DFT results

1. Na₃Sc₃C₂Cl₄ (P3̄m1, #164): r²SCAN calculated minimum direct band gap 1.09 eV
2. U3Si2C2 (I4/mmm): r²SCAN energy released on reaction with ice 3.44 eV per molecule
3. C15 ScFe₂, transition: Curie: PBE linear response, mean field TC^MFA (linear response) 901 K
4. CsScPb (P4/nmm), temperature: 300, carriers: electrons, doping: 19: r²SCAN longitudinal elastic stiffness given to AMSET 33 GPa
5. TiN: GGA-PBEsol unit cell dimension a 4.204 angstrom, calculated density 5.532 g cm⁻³, mean nearest-neighbour distance 2.102 angstrom, distance from titanium to the closest atom in its first coordination shell 2.102 angstrom, distance from Ti to its farthest first-shell neighbor 2.102 angstrom; vs lab value: a = 4.24 Å (rock salt, 300 K), density 5.43 g/cm³ (theoretical density)
6. Na₂LiNbO₄ (P2/c, #13): r²SCAN static dielectric constant κ 15.2
7. α-SnO (P4/nmm, #129): GGA-PBE formation enthalpy -1.26 eV per atom; vs lab value: formation enthalpy -285.8 kJ/mol, or -1.481 eV/atom (298 K)
8. YOsSi (Pnma, #62): r²SCAN calculated density 9.51 g cm⁻³, cohesive energy Ec 6.37 eV per atom, DOS at EF 0.828 per eV per atom